Calculated properties

r²SCAN predicts that CaGe3Ru in I4mm, #107 has a mean Bader atomic volume of calcium of 14.1 Å^3, a mean Bader atomic volume of ruthenium of 21.7 Å^3 and a mean Bader atomic volume of germanium of 20.5 Å^3.
r²SCAN+rVV10 gives BaRhBi2 in Cmcm a N_5d(E_F) of Ba in states/(eV·Ba atom) of 0.26, a N_4d(E_F) of Rh in states/(eV·Rh atom) of 0.66, a N_6s(E_F) of Bi in states/(eV·Bi atom) of 0.044 and a N_6p(E_F) of Bi in states/(eV·Bi atom) of 0.37.
r²SCAN+rVV10 gives FrH2K in R-3m, #166 an atomic volume of 27 Å³ per atom.
r²SCAN gives Zr6Sn2C in Fm-3m an electronic density of states N(E_F) with SO coupling of 0.35 per eV per atom.
r²SCAN+rVV10 gives Sc3InN(100) covered by V3B4(001) an interfacial work of separation of 2.77 J/m2, a minimum interfacial distance of 2.43 Å and a contact potential of 0.754 eV.
r²SCAN gives Ga3IrRu2 in P4/mmm, #123 an optical reflectivity R at 450 nm of 42 %, an optical reflectivity R at 550 nm of 38 %, an optical reflectivity R at 633 nm of 35 % and an optical reflectivity R at 650 nm of 35 %.
r²SCAN+rVV10 with HSE06 band edges gives a N substitutional on S in orthorhombic PdS2 in Pbca, #61 (in the growth environment that most promotes this defect) a defect formation enthalpy with the Fermi energy at midgap of 3.15 eV.
r²SCAN+rVV10 predicts that the 121Sb Mössbauer spectrum of Ba5GeSb2 in Pnma has an isomer shift at Sb nuclei (InSb standard) of 1.18 mm/s, an eQV_zz(Sb) of -1.93 mm/s, a main component V_zz of the EFG tensor at Sb of 4.41 ×10²¹ V/m² and an asymmetry parameter of the electric field gradient at Sb of 0.85.
r²SCAN gives FePdCu2 in P4mm a DOS within ~0.2 eV of E_F of 0.504 states/eV per atom, a mean magnitude of the group velocity on the Fermi surface of 4.991 10⁵ m/s, a spin polarization around the Fermi energy of -41.74 % and a largest atomic spin magnetic moment of 3.188 Bohr magnetons.
r²SCAN gives CuSbSr in P6_3/mmc, #194 (elements: metals) (remark: another defect is cheaper) a lowest E_f (antisite pair) of 2.79 eV.
GGA-PBEsol predicts that Ti in Pm-3n, #223 has an atomic volume of 17 Å³ per atom. Experimentally, Ti (P63/mmc) has a volume of 17.64 Å³/atom (diffraction).
r²SCAN+rVV10 with HSE06 band edges gives LiOH(001) deposited on LiZnN(100) an E_v(LiOH) - E_v(LiZnN) of -3.72 eV and an E_c(LiOH) - E_c(LiZnN) of 0.572 eV.